Sr2InPuO6 [P21/c] by r2SCAN+U → mean atomic volume 14.6 A^3/atom
triclinic Co1 F7 Mo1 [P-1, no. 2] by HSE06+D3 → mean atomic volume 13.5 A^3/atom
Rb2TeBr2Cl2I2 [C2/m], -3% uniaxial strain along [010] by GGA-PBEsol → mean atomic volume 35.6 A^3/atom
cubic Ir1 Na1 O6 Rb2 [Fm-3m, no. 225] by r²SCAN → mean atomic volume 15.0 A^3/atom
V2MoSe2S4 [P3m1] by r2SCAN+rVV10 → mean atomic volume 19.2 A^3/atom
TiBrCl [Pmn21] by r2SCAN+U+rVV10 → mean atomic volume 25.6 A^3/atom
orthorhombic Mo3 W1 Zr6 [Amm2, no. 38] by PET-MAD-S 1.6 (machine-learned potential) → mean atomic volume 19.9 A^3/atom
WC-type TaN by r²SCAN → mean atomic volume 10.8 A^3/atom [experimental value: volume = 10.78 Å³/atom (diffraction)]